Simulation summary

Task: estimate the DFT (PBE) result for a (10-10) film of zinc sulfide (ZnS) (thickness ≈ 10 Å, Se substituted for the outermost S).
Answer: ⟨d<sub>NN</sub>⟩ 2.345 Å, distance between the outermost atomic planes 8.571 Å and separation between a replacement atom and the closest atom in the rest of the thin film 2.344 Å

Q: What does HSE06 hybrid DFT give for CsKTeO3 [P-3m1]?
A: The calculated bandgap energy is 4.7 eV.

Q: What does PBEsol+DMFT at 600 K give for monoclinic Co1 Mg5 O6 [C2/m, monoclinic] (double counting: following, kelvin: 600)?
A: The DMFT magnetic-ion character of the band-edge states (lesser of the two edge values, 0 if there is no gap or a broad band defines it) is 74 % and the average long-lived magnetic moment of the Co atoms from DMFT is 2.9 μB.

Q: What does r2SCAN meta-GGA give for tetragonal Pd2 Si2 Y1 [I4/mmm, tetragonal]?
A: The crystallographic density D<sub>x</sub> is 7.00 g/cc, the energy above the convex hull of competing phases is -71 meV per atom, the E<sub>coh</sub> is 5.31 eV atom⁻¹ and the DOS at E<sub>F</sub> is 0.44 per eV per atom.

Q: What does Boltzmann equation in PET-OMAD, on a structure that the potential relaxed and DFT didn't give for orthorhombic As2 Cs2 Pd1 [Cmcm, orthorhombic] (temperature: 300)?
A: The average phonon thermal conductivity at room temperature from Boltzmann transport with an ML potential is 0.47 W m⁻¹ K⁻¹, the BTE-calculated κ<sub>latt</sub> in the direction of easiest heat flow at room temperature (ML interatomic potential) is 0.63 W m⁻¹ K⁻¹, the lattice contribution to the thermal conductivity at room temperature, minimized over direction (Boltzmann equation, ML interatomic potential) is 0.33 W m⁻¹ K⁻¹, the anisotropy factor κ<sub>lat</sub>(max)/κ<sub>lat</sub>(min) at room temperature from the BTE with MLIP force constants is 1.88, the κ<sub>L</sub>,avg (300 K, isotopically pure, BTE, MLIP) is 0.48 W m⁻¹ K⁻¹ and the mean relative phonon linewidth at room temperature (BTE, machine-learning potential) is 5.6 %.

Q: What does r2SCAN meta-GGA give for monoclinic potassium thiogallate (KGaS<sub>2</sub>) [C2/c, monoclinic]?
A: The crystallographic density D<sub>x</sub> is 2.65 g/cc, the energy above the convex hull of competing phases is 56 meV per atom and the E<sub>coh</sub> is 3.59 eV atom⁻¹.

Task: estimate the r2SCAN meta-GGA result for orthorhombic Ba1 Li2 O2 [Pnma, orthorhombic].
Answer: bulk modulus B<sub>0</sub> 75 GPa

Q: What does Boltzmann equation in r2SCAN give for rhombohedral bismuth scandate (BiScO<sub>3</sub>) [R3c, rhombohedral]?
A: The r2SCAN direction-averaged lattice thermal conductivity κ<sub>L</sub> at room temperature is 3.4 W m⁻¹ K⁻¹, the κ<sub>L</sub>,max/κ<sub>L</sub>,min at room temperature (r2SCAN, BTE) is 1.06, the lowest principal lattice thermal conductivity at room temperature from the phonon Boltzmann equation with r2SCAN force constants is 3.35 W m⁻¹ K⁻¹ and the r2SCAN Boltzmann-equation mean phonon linewidth relative to frequency at room temperature is 4.5 %.

Q: What does DFT (PBEsol) give for trigonal O8 Si1 Sn2 Ti1 [P3m1, trigonal]?
A: The crystallographic density D<sub>x</sub> is 2.511 g/cc, the ⟨d<sub>NN</sub>⟩ is 1.738 Å, the unit cell dimension a is 5.875 Å, the c is 9.763 Å, the mean nearest-neighbour (NN) distance of silicon for a coordination number of 4 is 1.626 Å and the mean nearest-neighbour (NN) distance of tin for a coordination number of 4 is 1.919 Å.

Q: What does MACE-MPA-0 (machine-learned potential) give for cuprite cuprous oxide (P = 5 GPa)?
A: The V/N is 13 Å3/atom.
As measured, Cu2O (Pn-3m) at ambient pressure has a volume of 12.97 Å³/atom (diffraction).

Task: estimate the r2SCAN meta-GGA result for hexagonal B2 Gd1 Ir3 [P6/mmm, hexagonal].
Answer: crystallographic density D<sub>x</sub> 15.55 g/cc, E<sub>coh</sub> 7.03 eV atom⁻¹ and DOS at E<sub>F</sub> 0.36 per eV per atom

Q: What does r2SCAN meta-GGA give for Pb2Sn [P-3m1]?
A: The ΔE<sub>f</sub> is 0.1 eV atom⁻¹.

Q: What does r2SCAN meta-GGA give for hexagonal Mo2 N1 Zn1 [P-6m2, hexagonal]?
A: The G is 74 GPa and the elastic modulus (E) is 198 GPa.

Task: estimate the DFT (PBEsol) result for trigonal In1 N2 Sc1 [P3m1, trigonal] (+2.4% equibiaxial strain in (0001)).
Answer: Hill shear modulus 35.72 GPa, Young's modulus E in the Hill approximation 96.07 GPa, C11 215.1 GPa, C12 118.4 GPa and C13 106.1 GPa

Q: What does HSE06@PBE give for a (110)-oriented tetragonal Br1 F1 Na2 surface [P4/mmm, tetragonal] (film thickness 11.2 Å)?
A: The surface IP is 7.9 eV.

Q: What does r2SCAN meta-GGA give for Ir2MoGa [I4/mmm]?
A: The crystallographic density D<sub>x</sub> is 15.68 g/cc, the E<sub>coh</sub> is 5.94 eV atom⁻¹ and the DOS at E<sub>F</sub> is 0.64 per eV per atom.

Task: estimate the r2SCAN+rVV10 result for triclinic C2 F5 Si1 [P-1, triclinic].
Answer: net magnetization 0.0 μB per atom

Q: What does PBE+D3(BJ) give for a sheet of arsenolamprite (arsenic) (N = 3 layers)?
A: The cleavage energy is 0.7 J/m2.

Task: estimate the r2SCAN+U result for PbMnF6 [R-3].
Answer: largest atomic magnetic moment 4.14 μB, magnetic polarization J 0.00 T and energy change from FM to the most stable non-FM ordering -31 meV per magnetic atom

Task: estimate the r2SCAN+rVV10 result for orthorhombic Cl1 S1 V1 [Pmmn, orthorhombic] (remark: the magnetic order is undecided).
Answer: largest atomic magnetic moment 1.76 μB and magnetic polarization J 0.39 T

Task: estimate the DFT (PBEsol) result for tetragonal Mo2 Ta1 [I4/mmm, tetragonal].
Answer: V/N 16 Å3/atom

Q: What does PBEsol with the coupling to phonons give for rhombohedral Cd1 Cu1 Ra2 [R3m, rhombohedral]?
A: The γ is 8.42 mJ/(mol K²).

Task: estimate the HSE06+D3(BJ) result for cubic Al1 Ga3 P4 [P-43m, cubic].
Answer: calculated bandgap energy 2.3 eV

Task: estimate the DFT (PBE) result for tetragonal Al1 N2 Sc1 [P-4m2, tetragonal] (using the GaAlN<sub>2</sub> cell parameters).
Answer: reciprocal of the direction-averaged inverse hole effective mass 1.716 m_e